First-principles data

An aluminum dopant on an indium site (Al_In) in In2Ti8C3N3 (space group P-3m1) (12.5% Al substitution) was studied in DFT-PBEsol, where its average DOS within approximately ±0.4 eV of the Fermi level equals 0.336 states/eV per atom.
A neutral calcium-on-silver antisite (Ca_Ag) (site 2 of 5) in Al3Ag7Ca2 (space group P2/m) (24-atom host supercell) was studied in MS-B86bl, where its average DOS within approximately ±0.4 eV of the Fermi level equals 0.385 states/eV per atom.
Within DFT-PBEsol, NiScSi3 (space group Cmmm) is found to have an average DOS within approximately ±0.4 eV of the Fermi level of 0.250 states/eV per atom.
Within HISS+SOC, W3ZrTi2N6 (space group P4/mmm) is found to have an average DOS within approximately ±0.4 eV of the Fermi level of 0.377 states/eV per atom.
Within WC, SnCo2Sc (space group P4/mmm) is found to have an average DOS within approximately ±0.4 eV of the Fermi level of 0.584 states/eV per atom, a spin polarization near EF of 8.46 % and a largest on-site spin moment of 0.595 μ_B. In the lab, SnCo2Sc (Fm-3m) shows an ordered moment of 0.55 μB (for Co, magnetization at 5 K).
A neutral Te vacancy (site 1 of 4) in Sn4S3SeTe4 (space group P3m1) (36-atom cell) was studied in rVV10 (remark: doubtful: the cells may differ in a second way, such as a distortion that only some of them made, so their differences needn't come from the stated change), where its average DOS within approximately ±0.4 eV of the Fermi level equals 0.383 states/eV per atom.
Sn2Pd5 (space group C2/c) was studied in hybrid DFT (HSE06), where its average DOS within approximately ±0.4 eV of the Fermi level equals 0.277 states/eV per atom.
MAX-phase GaV2C was studied in MGGAC, where its average DOS within approximately ±0.4 eV of the Fermi level equals 0.549 states/eV per atom.
Au3Cr (space group Pm-3m) was studied in OFR2 (remark: not the ground state), where its average DOS within approximately ±0.4 eV of the Fermi level equals 0.436 states/eV per atom and its largest on-site spin moment equals 3.839 μ_B.
Within HSE06+D3(BJ), Cl substituting for S (site 1 of 7) in Nb2Mo2S7Se (space group P3m1) (1 in 21) is found to have an average DOS within approximately ±0.4 eV of the Fermi level of 0.265 states/eV per atom.
TaTi4Pt3 (space group Cmmm) was studied in DFT (r2SCAN), where its average DOS within approximately ±0.4 eV of the Fermi level equals 1.087 states/eV per atom and its mixing energy relative to Ta5Pt3 and Ti5Pt3 in the Cmmm structure equals 1.931 meV atom⁻¹.
Within WC, GaZn4Au (space group P4/mmm) is found to have an average DOS within approximately ±0.4 eV of the Fermi level of 0.201 states/eV per atom.